formula  symmetry  case  theory  remark  result  observed
Cs2PtVS4  Fddd  -  r2SCAN+rVV10  -  net moment 0.0 μB per atom  -
tetragonal MgAl$_2$SiN$_4$  I$\bar{4}$2m  -  r²SCAN  -  volume 10 Å³ per atom  -
alpha-GeTe  R3m  -  r²SCAN  -  lowest optical phonon at the zone centre (negative if imaginary) 106.2 cm⁻¹  -
AlN (aluminum nitride)  -  oxygen–oxygen complex (O$_\text{N}$–O$_\text{N}$)  r²SCAN  -  transition level above valence band (+2/0) 3.74 eV; transition level above valence band (0/-2) 4.90 eV  -
BaZnAsF  P4/nmm  holes  HSE06+SOC  -  highest power factor over relaxation time (with a coefficient of at least 100 microvolt per K, 300 K) 6.5 ×10¹⁰ W/(m K² s)  -
delta-K$_3$AlF$_6$  -  relaxed from Fm-3m  HSE  -  volume 16 Å³ per atom  -
tetragonal V$_2$MoAu intermetallic  P4/mmm  -  GGA-PBEsol  without LO-TO splitting  top optical phonon 281 cm⁻¹  -
orthorhombic SbSBr  Pnma  -  r2SCAN+rVV10  -  mean electron mass 0.48 electron masses  -
FeSi-type RuGe  -  -  GW (G0W0@HSE06)  -  theoretical band gap 0.5 eV  band gap = 0.15 eV (B20 cubic, ceramic, electrical resistivity)
Mg2Rh4AlGe  P4/mmm  -  r²SCAN  -  field gradient Vzz (Ge) 0.47 ×10²¹ V/m²; field gradient's asymmetry (Ge) 0.00; quadrupole coupling size (Ge) 2.21 MHz; highest NQR line (Ge) 0.368 MHz  -
triclinic CaCrP$_2$O$_7$  P$\bar{1}$  T/K = 600  r2SCAN+U  -  frequency below which heat is carried in 100 nm grains (50%) 83 cm-1; frequency below which heat is carried in 100 nm grains (90%) 296 cm-1  -
tetragonal La$_7$SiBi$_2$N$_2$  I4/mmm  -  r2SCAN+rVV10  -  field gradient Vzz (Si) -0.27 ×10²¹ V/m²; field gradient's asymmetry (Si) 0.00; field gradient Vzz (Bi) -10.4 ×10²¹ V/m²; field gradient's asymmetry (Bi) 0.00; quadrupole coupling size (Bi) 106 MHz; highest NQR line (Bi) 17.7 MHz  -
Zr2InAl  P4/mmm  -0.5% biaxial strain in the (100) plane  DFT-LDA  -  lowest optical phonon at the zone centre (negative if imaginary) 106.1 cm⁻¹  -
tetragonal Na$_3$GaI$_4$ (sodium gallium iodide)  I4/mmm  -3% uniaxial strain parallel to [110]  HSE  -  mean transverse strain 0.741 %  -
triclinic RuS$_3$Cl$_8$  P$\bar{1}$  -  HSE  -  theoretical band gap 3.1 eV  -
monoclinic Ga$_2$Al$_3$P$_5$ (gallium aluminum phosphide)  C2  -  PET-OMAD-S (machine-learned potential)  -  shear modulus (Hill average) 43.46 GPa; Young's modulus (Hill average) 110.6 GPa; Poisson's ratio (Hill average) 0.272; Vickers hardness (empirical estimate) 6.562 GPa; longitudinal speed of sound in a polycrystal 6.731 km/s; transverse speed of sound in a polycrystal 3.765 km/s  -